First-principles data

HSE06 hybrid DFT gives Rb6O(AsO4)Cl (space group No. 216) a theoretical E_gap of 2.87 eV. Measurements on Ge0.3Si0.7 (alloy, amorphous) find an optical gap of 1.5 eV (film, hydrogenated (a-Si1-xGex:H)). B3PW91 gives ordered Ge0.3Si0.7 (space group No. 119) a theoretical E_gap of 1.48 eV. In the lab, GaS (3-layer polytype, R3m) shows a band gap of 2.53 eV (nanostructure, optical). HSE06+D3(BJ) predicts that GaS (space group R3m) (+1.5% biaxial strain in the (0001) plane) has a theoretical E_gap of 2.23 eV. HSE06 hybrid DFT gives CeRuSbO (space group No. 129) (on the lattice of CeRuAsO) a theoretical E_gap of 0.00 eV.